Simulation summary

triclinic Mg₂MnTaO₆ in P1, triclinic was studied in r2SCAN+U, where its upper bound on the polarization switching barrier equals 69.4 meV atom⁻¹. hexagonal Ta₂NiZn₃ in P6₃/mmc, hexagonal was studied in r²SCAN, where its main component V_zz of the EFG tensor at Ta equals 4.37 ×10²¹ V/m², its EFG asymmetry (Ta) equals 0.00, its modulus of the tantalum nuclear quadrupole coupling e²Qq/h equals 335 MHz, its highest zero-field quadrupole resonance frequency of the Ta nuclei equals 71.8 MHz, its main component V_zz of the EFG tensor at Zn equals 3.30 ×10²¹ V/m² and its EFG asymmetry (Zn) equals 0.48. Within MACE-MPA-0 (machine-learned potential), trigonal Co₅Ge in P-3m1, trigonal (remark: doubtful: the cell is unstable against strain in DFT) is found to have a bulk modulus of 210 GPa. orthorhombic Mg₂CdSe₃ in Cmc2₁, orthorhombic was studied in r²SCAN, where its static k value equals 7.6. monoclinic Ta₂W₂O₁₁ in C2, monoclinic was studied in r2SCAN+U, where its net spin moment equals 0.00 μ_B/atom. LaNiN3 in C2/m was studied in r²SCAN, where its average QTAIM atomic volume of La equals 21.8 Å³, its average QTAIM atomic volume of Ni equals 15.4 Å³ and its average QTAIM atomic volume of N equals 14.2 Å³. Within DFT-LDA, tetragonal Mn₂CoAl in P4mm, tetragonal is found to have a N(E) within ~0.2 eV of E_F of 1.085 states/eV per atom, an average electron speed at the Fermi level of 1.603 10⁵ m/s, a spin polarization near the Fermi level of 27.22 % and a maximum spin magnetic moment on a single atom of 2.703 μB. Within r2SCAN shifted to the HSE06 gap, Cs2Ga3 in I4/mmm is found to have a zero-frequency electronic refractive index of 3.98, an electronic dielectric constant of 15.8, a real part of the complex refractive index at 589 nm of 4.62, a Δn(λ → ∞) of 0.462, a 589 nm birefringence of 0.340 and a lowest photon energy with direct absorption coefficient α_dir ≥ 1 μm⁻¹ of 0.99 eV. Ca2YAg3 in P4/mmm was studied in r²SCAN, where its Ca 3d partial density of states at the Fermi level per eV per Ca atom equals 0.75, its Y 4d partial density of states at the Fermi level per eV per Y atom equals 0.87 and its Ag 4d partial density of states at the Fermi level per eV per Ag atom equals 0.041. Within r2SCAN+rVV10, rhombohedral Ba₂PdGa in R3m, rhombohedral is found to have a Ba 5d partial density of states at the Fermi level per eV per Ba atom of 0.71, a Pd 4d partial density of states at the Fermi level per eV per Pd atom of 0.20, a Ga 4s partial density of states at the Fermi level per eV per Ga atom of 0.052 and a Ga 4p partial density of states at the Fermi level per eV per Ga atom of 0.77. Within r²SCAN, monoclinic Ti₆C₂O₂N in C2/m, monoclinic is found to have an imaginary dielectric function ε_2 (interband only) at 0.5 eV of 76, an imaginary dielectric function ε_2 (interband only) at 0.75 eV of 52, an imaginary dielectric function ε_2 (interband only) at 1 eV of 44, an imaginary dielectric function ε_2 (interband only) at 1.25 eV of 32, an imaginary dielectric function ε_2 (interband only) at 1.5 eV of 21 and an imaginary dielectric function ε_2 (interband only) at 2 eV of 16. Within r²SCAN, trigonal ScPd₃In₂ in P-3m1, trigonal is found to have a real part of the dielectric function at 633 nm of -2.6 and an imaginary permittivity ε″ at 633 nm of 9.4. tetragonal V₂CrFe in P4/mmm, tetragonal was studied in r²SCAN, where its real part of the dielectric function at 633 nm equals 12 and its imaginary permittivity ε″ at 633 nm equals 26. Mobile electrons in tetragonal NdOBr (neodymium oxybromide) in P4/nmm, tetragonal was studied in r2SCAN + SOC, where its thermoelectric power at 600 K and a carrier density of 1e+18 cm⁻³ equals -765 μV K⁻¹, its thermoelectric power at 600 K and a carrier density of 1e+19 cm⁻³ equals -567 μV K⁻¹, its thermoelectric power at 600 K and a carrier density of 1e+20 cm⁻³ equals -369 μV K⁻¹ and its thermoelectric power at 600 K and a carrier density of 1e+21 cm⁻³ equals -182 μV K⁻¹. InAl4P3As2 in I-4m2 was studied in r²SCAN, where its lowest Γ-point phonon frequency excluding acoustic modes (imaginary reported as negative) equals 59.42 1/cm. Within GFN1-xTB (tight binding), α-titanium in P6₃/mmc, hexagonal (under uniaxial strain of -2.4% in the [1-100] direction) is found to have a V/N of 18.1 Å³ per atom. When unstrained Ti (P63/mmc) is measured, the volume is 17.66 Å³/atom (diffraction). Within r²SCAN, tetragonal Sc₅PdGa₂ in I4/mcm, tetragonal is found to have a DOS at E_F of 0.70 per eV per atom. Within r2SCAN+rVV10, orthorhombic K₂MgS₂ in Ibam, orthorhombic is found to have an energy above hull (E_hull) of 0.0 meV atom⁻¹, an atomization energy per atom of 3.49 eV atom⁻¹ and a crystal density of 2.04 g/cm^3. An interstitial O atom in tetragonal Ga₄Sb₃As in I-42m, tetragonal was studied in r2SCAN+rVV10, against HSE06's band edges, where its acceptor level above the VBM equals 0.73 eV and its deepest defect level measured from the nearest band edge equals 0.14 eV. trigonal Y₂CuAuGe₂ in P3m1, trigonal was studied in r²SCAN, where its 4s orbital population per Ge atom (occupied states) equals 1.4, its mean energy of the filled germanium 4s states measured from the Fermi level equals -9.41 eV, its 4p orbital population per Ge atom (occupied states) equals 3.3 and its mean energy of the filled germanium 4p states measured from the Fermi level equals -3.23 eV. monoclinic KAgZn₂Cl₆ in C2/c, monoclinic was studied in HSE, where its theoretical band gap equals 4.30 eV. tetragonal In₈Sn in I4/mmm, tetragonal was studied in r²SCAN, where its heat of formation equals 0.02 eV atom⁻¹. Within r²SCAN, Sc3Ni4B4C3 in I4/mmm is found to have a Sc 3d partial density of states at the Fermi level per eV per Sc atom of 0.26, a Ni 3d partial density of states at the Fermi level per eV per Ni atom of 0.29, a B 2p partial density of states at the Fermi level per eV per B atom of 0.11 and a C 2p partial density of states at the Fermi level per eV per C atom of 0.056. tetragonal Ca₂TiIr₄Ge₃ in P-4m2, tetragonal was studied in r²SCAN, where its main component V_zz of the EFG tensor at Ca equals 0.51 ×10²¹ V/m², its EFG asymmetry (Ca) equals 0.52, its modulus of the calcium nuclear quadrupole coupling e²Qq/h equals 0.500 MHz, its highest zero-field quadrupole resonance frequency of the Ca nuclei equals 0.104 MHz and its main component V_zz of the EFG tensor at Ti equals -0.04 ×10²¹ V/m².